| Formula | Symmetry | Case | observed | Theory | Result |
|---|---|---|---|---|---|
| LuHOSe | P2$_1$/m, no. 11 | - | - | r²SCAN | unit-cell parameter a 5.602 Å; length of lattice vector b 3.929 Å; unit-cell parameter c 6.337 Å; crystallographic density D$_x$ 7.073 g/cm³; mean nearest-neighbor separation 1.748 Å; interaxial angle β in the conventional cell 114.2 deg |
| ordered Sr$_{0.5}$Ca$_{0.5}$TiO$_3$ | Pmc2$_1$, no. 26 | Br at the O position (site 4 of 4), 1 in 24 | - | r²SCAN | unit-cell parameter a 7.730 Å; length of lattice vector b 5.629 Å; unit-cell parameter c 5.620 Å; average bond length at the dopant site (2 nearest neighbors) 2.464 Å; ΔV$_{atom}$/V$_{atom}$ 5.223 % |
| Ta$_2$Ir | I4/mmm, no. 139 | -1% uniaxial strain along [001] | - | r²SCAN | unit-cell parameter a 2.901 Å; unit-cell parameter c 11.99 Å; crystallographic density D$_x$ 18.24 g/cm³; mean nearest-neighbor separation 2.780 Å; minimum distance from Ir to its nearest neighbors 2.780 Å; maximum first-shell Ir–neighbour separation r$_{max}$ 2.901 Å |
| Na2Li2TiS2O2 | C2/m | - | - | r²SCAN | unit-cell parameter a 11.70 Å; length of lattice vector b 3.262 Å; unit-cell parameter c 8.093 Å; crystallographic density D$_x$ 2.730 g/cm³; mean nearest-neighbor separation 2.119 Å; interaxial angle β in the conventional cell 126.6 deg |
| Cs2HfBr5I | I4mm | - | - | HSE06 | unit-cell parameter a 7.988 Å; unit-cell parameter c 11.28 Å; crystallographic density D$_x$ 4.479 g/cm³; mean nearest-neighbor separation 2.940 Å; minimum distance from Cs to its nearest neighbors 3.992 Å; maximum first-shell Cs–neighbour separation r$_{max}$ 4.003 Å |
| claudetite (As$_2$O$_3$) | - | - | a = 4.546, b = 13.001 Å (X-ray diffraction, on the paper's own axes) | HSEsol | unit-cell parameter a 4.520 Å; length of lattice vector b 13.028 Å; unit-cell parameter c 6.725 Å; beta 126.94 deg |
| CaNb$_2$O$_6$ | Pbcn, no. 60 | - | a = 14.986, b = 5.748, c = 5.225 Å (powder, X-ray diffraction, on the paper's own axes) | LDA | unit-cell parameter a 14.827 Å; length of lattice vector b 5.639 Å; unit-cell parameter c 5.148 Å |
| Cd$_2$YBiO$_6$ | R3, no. 146 | - | - | r²SCAN | unit-cell parameter a 5.688 Å; unit-cell parameter c 14.89 Å; crystallographic density D$_x$ 7.388 g/cm³; mean nearest-neighbor separation 2.145 Å |